DFT results

formula  space group  case  expt.  theory  remark  result
NpY2PbO8  Cmmm  -  -  HSE06  -  calculated minimum direct energy gap 2.99 eV
SnNpCs2S4  P2/m  -  -  HSE06  -  calculated minimum direct energy gap 1.36 eV
CaBaS2  R-3m  -  -  HSE06  -  calculated minimum direct energy gap 3.52 eV; bandgap calculated with spin–orbit coupling (SOC) 3.01 eV
Li2TlAg3Br6  C2/m  -  -  HSE06  -  calculated minimum direct energy gap 3.81 eV; bandgap calculated with spin–orbit coupling (SOC) 2.99 eV; calculated Eg^dir (with SOC) 3.64 eV
zinc-blende InAs  F-43m  -  band gap 0.35 eV (bulk), density 5.67 g/cm³  HSE06+D3  -  calculated minimum direct energy gap 0.60 eV; density 5.76 g/cm³; ΔE vs. competing phases -219 meV atom⁻¹
Cd2SrSb2  P-3m1  on the r2SCAN+rVV10 structure  -  G₀W₀@HSE06  -  calculated minimum direct energy gap 0.81 eV
yttrium scandate  Ibca  -  YScO3 (phase not stated): band gap 5.8 eV (film, co-sputtered on Ge)  HSE06  -  calculated minimum direct energy gap 5.64 eV; bandgap calculated with spin–orbit coupling (SOC) 5.61 eV
ammonium lanthanum sulfate  P21/m  -  -  r2SCAN  -  calculated minimum direct energy gap 5.35 eV
C14H26Mo2N3NaO17  P1  -  -  HSE06  -  calculated minimum direct energy gap 3.69 eV
Ga2TeSeS  Cc  -  -  HSE06  -  calculated minimum direct energy gap 1.14 eV; bandgap calculated with spin–orbit coupling (SOC) 1.09 eV; calculated Eg^dir (with SOC) 1.12 eV
AgGe2Br5  C2/m  -  -  r²SCAN+rVV10  -  calculated minimum direct energy gap 2.19 eV
CuBaSeF  P4/nmm  -  band gap 3.0 eV (P4/nmm, 298 K, bulk, undoped), band gap 3.0 eV (optical measurement)  HSE06  -  calculated minimum direct energy gap 2.55 eV; bandgap calculated with spin–orbit coupling (SOC) 2.50 eV
SrAm2P2O8  R-3m  -  -  HSE06  -  calculated minimum direct energy gap 2.55 eV
SnAgBaNaSe4  I-4  -  -  HSE06  -  calculated minimum direct energy gap 2.13 eV; bandgap calculated with spin–orbit coupling (SOC) 1.67 eV; calculated Eg^dir (with SOC) 2.10 eV
C26H22CuN4O10  P-1  -  -  HSE06  -  calculated minimum direct energy gap 3.27 eV
KBiZnTe3  P21/m  -  -  r²SCAN+rVV10  -  calculated minimum direct energy gap 1.81 eV; bandgap calculated with spin–orbit coupling (SOC) 0.94 eV
Yb2C3N6  R-3c  -  -  r2SCAN  -  calculated minimum direct energy gap 0.35 eV
Al2MgSbAsSe4  P3m1  -  -  HSE06  -  calculated minimum direct energy gap 1.88 eV
ThK2Cl6  C2/c  -  -  HSE06  -  calculated minimum direct energy gap 5.35 eV
ThAgLi2Cl8  P-1  -  -  HSE06  -  calculated minimum direct energy gap 1.60 eV; bandgap calculated with spin–orbit coupling (SOC) 1.56 eV
RbRe2O2F9  P2/c  -  -  r²SCAN+rVV10  -  calculated minimum direct energy gap 1.69 eV; bandgap calculated with spin–orbit coupling (SOC) 1.49 eV
In2La2BaSe7  Pbam  -  -  revPBE  -  calculated minimum direct energy gap 0.86 eV
NbLiRb2S4  P-1  -  -  r²SCAN+rVV10  -  calculated minimum direct energy gap 2.69 eV
Ni4Ti3As4  I-42m  -  -  HSE06  -  calculated minimum direct energy gap 1.31 eV; bandgap calculated with spin–orbit coupling (SOC) 1.07 eV
β-strontium cyanamide  R-3m  -  -  r²SCAN0  -  calculated minimum direct energy gap 6.23 eV
CuAc4LiO8  Cmmm  -  -  r2SCAN  -  calculated minimum direct energy gap 0.83 eV; bandgap calculated with spin–orbit coupling (SOC) 0.51 eV
FeCu2SiS4  I-42m  -  -  HSE06  -  calculated minimum direct energy gap 2.63 eV
YSb3S6  P21/m  -  -  HSE06  -  calculated minimum direct energy gap 1.52 eV; bandgap calculated with spin–orbit coupling (SOC) 1.48 eV
FrMnBr3  P63/mmc  -  -  HSE06  -  calculated minimum direct energy gap 4.73 eV; bandgap calculated with spin–orbit coupling (SOC) 4.60 eV
Pr2GeI2  P-3m1  -  -  HSE06  4f levels left out  calculated minimum direct energy gap 0.68 eV
ScPuCl6  C2/m  -  -  r²SCAN+rVV10  -  calculated minimum direct energy gap 0.99 eV; bandgap calculated with spin–orbit coupling (SOC) 0.77 eV
strontium hexaborate  P21  -  -  HSE06  -  calculated minimum direct energy gap 9.05 eV; density 3.81 g/cm³; ΔE vs. competing phases 75 meV atom⁻¹